Calculated properties

Crystal & Space group & System & Functional & Remark & Result & expt. \\
\hline
Ra$_{2}$La$_{3}$Cu$_{2}$AmO$_{10}$ & Amm2 & - & r²SCAN+U & - & formation energy per atom -2.8 eV per atom & - \\
amorphous Si75Mg16Sc9 oxynitride with 21% N & - & - & a learned potential & - & ρ 2.649 g/cm³; atomic density (N) 77.090 atoms/nm³; cation coordination number (average) 4.247 & - \\
1T-platinum ditelluride & - & dilute Sn solute & r²SCAN+rVV10 & it replaces Te; with a chemical potential of -0.48 eV for the replaced atom & heat of solution ΔH$_{sol}$ from the pure element -0.61 eV & - \\
MnIrCoPb & F$\bar{4}$3m & at p = 12 GPa & LAK & - & D(E) averaged from about 0.2 eV below to about 0.2 eV above E$_{F}$ 0.328 states/eV per atom; avg. Fermi velocity v$_{F}$ 6.431 10⁵ m/s; spin polarization P close to the Fermi level 24.09 %; maximum spin magnetic moment on a single atom 3.785 μB & - \\
CrCoRuAl & F-43m & - & r2SCAN & - & E_above_hull 63 meV atom⁻¹; atomisation energy per atom 4.82 eV per atom; mass density 7.97 g/cm³ & - \\
potassium hexafluoroarsenate (KAsF$_{6}$) & C2/m & (010)-oriented surface, 7.7 Å thin film & HSE06 & - & calculated band-gap energy 8.5 eV & - \\
C14H12MnNO3 & P-1 & - & r²SCAN+rVV10 & - & shortest H–C bond length 1.08 Å; shortest C–O bond length 1.16 Å; shortest N–C bond length 1.36 Å; closest C–C contact distance 1.37 Å; shortest Mn–C bond length 1.76 Å & - \\
Ba$_{3}$Sc$_{4}$O$_{9}$ & R$\bar{3}$ & - & G0W0+BSE & - & binding energy E$_{b}$ of the lowest-energy direct exciton 0.556 eV; RI at 589 nm (incl. excitons) 2.188 & - \\
Ca3ScSe4 & Cmmm & - & HSE06 & - & calculated band-gap energy 0.0 eV & - \\
Ti2Ni2In & P42/mnm & - & r2SCAN & - & real part of the dielectric constant at a wavelength of 633 nm -4.1; absorptive part ε$_{2}$ of the complex permittivity for 633 nm light 29 & - \\
Ca$_{2}$HfZrN$_{4}$ & P2/m & electrons & r²SCAN with spin–orbit coupling & The undoped crystal's own electrons and holes change the coefficient by 10 μV/K or more up to 10¹⁸ per cm³ at 900 K, and the second set's often at heavier doping and lower temperature too. Those values hang on the gap, and on giving electrons and holes the same relaxation time. r2SCAN usually makes a gap too narrow. HSE06 gives these bands a gap of 1.37 eV & thermoelectric power at 600 K and a carrier density of 1e+18 cm⁻³ -563 uV/K; thermoelectric power at 600 K and a carrier density of 1e+19 cm⁻³ -366 uV/K; thermoelectric power at 600 K and a carrier density of 1e+20 cm⁻³ -181 uV/K; thermoelectric power at 600 K and a carrier density of 1e+21 cm⁻³ -55 uV/K & - \\
LaYNi4In2 & Pmm2 & - & r2SCAN & - & unscreened free-electron (Drude) plasma energy 3.59 eV; lowest unscreened intraband plasma energy over electric-field directions 3.20 eV; lowest plasmon energy 12.23 eV; localized surface plasmon resonance quality factor −ε$_{1}$/ε$_{2}$ at 633 nm 0.12; opaque-surface solar absorptance α$_{sol}$ 39 %; luminous transmittance T$_{lum}$ for a 10 nm thin film 25 % & - \\
C$_{23}$H$_{14}$O$_{3}$ & P$\bar{1}$ & - & r²SCAN+rVV10 & - & formation energy per atom -0.1 eV per atom & - \\
MoCoSi & Pnma & - & r2SCAN & - & Mo local moment 0.26 μB; Co local moment 0.66 μB & - \\
Sc$_{6}$ZrTiO$_{2}$ & Cm & - & HSE06 & - & volume 19 Å^3/atom & - \\
ordered InAs$_{0.75}$P$_{0.25}$ & P$\bar{4}$3m & - & r²SCAN+rVV10 & - & mass density 5.41 g/cm³; energy above the convex hull of competing phases 3 meV atom⁻¹; atomisation energy per atom 3.27 eV per atom & - \\
Rb$_{6}$UMo$_{4}$O$_{18}$ & C2/c & - & HSE06 & - & calculated band-gap energy 4.5 eV & - \\
KGdMnTe$_{3}$ & Cmcm & - & r²SCAN+rVV10 & - & calculated E$_{g}$^dir 1.75 eV; calculated E$_{g}$ (with SOC) 1.51 eV & - \\
Y$_{3}$C & Immm & - & r2SCAN & - & lowest optical phonon frequency at Γ (imaginary shown as negative) 115.8 cm^-1 & - \\
Li$_{2}$NiSn$_{3}$O$_{8}$ & R$\bar{3}$m & - & r²SCAN+U & - & E_above_hull 9 meV atom⁻¹; mass density 5.58 g/cm³; ΔH$_{f}$ (incl. SOC) -1.920 eV per atom & - \\
β-copper gallium oxide & - & - & r2SCAN & - & O 2p orbital occupancy per atom 5.0; O 2p-band center vs. VBM (occupied states) -5.15 eV & - \\
C$_{11}$H$_{16}$N$_{4}$O & P$\bar{1}$ & - & r²SCAN+rVV10 & - & average QTAIM atomic volume of C 9.2 Å³; average QTAIM atomic volume of H 5.9 Å³; average QTAIM atomic volume of O 16.1 Å³; average QTAIM atomic volume of N 11.7 Å³ & - \\
tetragonal TiSnO$_{3}$ & - & - & HSE06 & - & calculated band-gap energy 2.1 eV & TiSnO3 (R-3): band gap = 1.82 eV (powder, diffuse reflectance) \\
lithium potassium tungstate (KLiWO$_{4}$) & I$\bar{4}$ & - & PBEsol & - & elastic stiffness constant C$_{33}$ 30.01 GPa; elastic stiffness constant C$_{44}$ 3.64 GPa; ν$_{H}$ 0.408; v$_{L}$ (polycrystal) 2.970 km s⁻¹; polycrystalline transverse sound velocity 1.170 km s⁻¹; θ$_{D}$ from elastic constants 147.7 K & - \\
HfAs$_{8}$O$_{18}$ & C2/c & H in an interstitial position (H$_{i}$) & r²SCAN with HSE06 band edges & - & zero-phonon energy for hole capture at a centre of charge -1 2.66 eV; Franck–Condon shift for hole capture at charge -1 1.23 eV; mean phonon energy E$_{ph}$ for capture of a hole by the -1 charge state 58 meV; Huang–Rhys factor S (lower bound, hole capture, q = -1) 21.1; classical activation energy for non-radiative capture of a hole by the defect with charge -1 0.42 eV; PL band maximum ħω_max for radiative capture of a VBM hole in charge state -1 1.43 eV & - \\
Sr$_{2}$ZnO$_{3}$ & Pnma & electrons & HSE06 with spin–orbit coupling & - & thermoelectric power at 600 K and a carrier density of 1e+18 cm⁻³ -446 uV/K; thermoelectric power at 600 K and a carrier density of 1e+19 cm⁻³ -253 uV/K; thermoelectric power at 600 K and a carrier density of 1e+20 cm⁻³ -93 uV/K & - \\
UAsS & P4/nmm & - & r2SCAN & - & ħω_p 4.12 eV; RMS Fermi velocity 5.00 ×10⁵ m/s; bulk resistivity × electron mean free path 25.7 ×10⁻¹⁶ Ω m²; minimum unscreened plasma frequency 0.76 eV; ω$_{p}$,max 5.02 eV; ρλ product along the best axis 17.8 ×10⁻¹⁶ Ω m² & - \\
chalcopyrite Ga$_{0.5}$Al$_{0.5}$As & - & Mg atom occupying a Ga lattice site (MgGa), defect formation energy minimized over growth conditions & r²SCAN with HSE06 band edges & - & formation energy at the VBM for charge state 0 1.18 eV; formation energy at the VBM for charge state -1 1.23 eV & - \\
Ba3In2As4 & C2/m & at 300 K & r²SCAN+rVV10 & - & median mean free path Λ of thermal energy carriers 14 nm; median v$_{g}$ (heat carriers) 1.4 km s⁻¹; median relaxation time of heat-carrying phonons 9.2 ps & - \\
HfZrPt4Al2 & P-6m2 & - & r2SCAN & - & volume-normalized absorption cross section of a small nanosphere in water (400–700 nm) 10 μm²/μm³; volume-normalized absorption cross section of a small nanosphere in water (700–1350 nm) 7.1 μm²/μm³ & - \\
ZrBeSi & P6$_{3}$/mmc & - & r2SCAN & - & mass density 4.89 g/cm³; energy above the convex hull of competing phases -106 meV atom⁻¹; DOS at E$_{F}$ 0.14 per eV per atom & density = 4.95 g/cm³ (filled NiAs type, X-ray diffraction) \\
triplite-type Co$_{2}$(PO$_{4}$)F & - & - & r²SCAN+U shifted to the HSE06 gap & - & static refractive index n(0) 1.71; ion-clamped dielectric constant 2.91; n at 589 nm 1.72; double refraction at long wavelengths 0.009; birefringence at 589 nm 0.010; Abbe number 55 & - \\